Computed values

monoclinic AlNbO4 in C2/m, no. 12; r2SCAN+D4; atomic volume 11.7 Å³/atom
CdTe, at 4 GPa; DFT-LDA; atomic volume 30.8 Å³/atom [experiment: CdTe (F-43m) at ambient pressure: volume 34.01 Å³/atom (diffraction)]
BiAl2S4 in P4/nnc; r2SCAN+rVV10; atomic volume 24.0 Å³/atom
Ag2TeS3 in Cc; r2SCAN+rVV10; atomic volume 22.6 Å³/atom [experiment: volume 22.90 Å³/atom (diffraction)]
SrZrTe3 in Pnma, no. 62; r2SCAN+rVV10; atomic volume 31.9 Å³/atom
B2 IrAl in Pm-3m, no. 221; PET-MAD-S 1.6 (machine-learned potential); atomic volume 13.5 Å³/atom
Hg3SiTe2F6 in P-3m1, no. 164, no spin; r2SCAN meta-GGA; atomic volume 20.1 Å³/atom
RuCoSi2 in P4/mmm; PET-OMAD-S (machine-learned potential); atomic volume 11.4 Å³/atom
TiVSi4 in F222; r2SCAN meta-GGA; atomic volume 13.2 Å³/atom
Ti3Ni2 in P-3m1, no. 164; DFT (PBE); atomic volume 15.4 Å³/atom
phase III Na2SO4; r2SCAN meta-GGA; atomic volume 12.3 Å³/atom [experiment: volume 12.57 Å³/atom (diffraction)]
ordered Zr0.75Ti0.25N in Cmmm, no. 65; PET-OMat-S (machine-learned potential); atomic volume 11.6 Å³/atom
ThCr2Si2-type BaRu2As2 in I4/mmm, no. 139; DFT (PBEsol); atomic volume 20.8 Å³/atom
hcp Re in P63/mmc, no. 194; PET-OMAD-S (machine-learned potential); atomic volume 14.6 Å³/atom [experiment: volume 14.71 Å³/atom (diffraction)]
Ta2Si in I4/mcm, no. 140, at 12 GPa; PET-OMAD-S (machine-learned potential); atomic volume 15.0 Å³/atom
LuSBr in Pmmn, no. 59; r2SCAN+rVV10; atomic volume 27.5 Å³/atom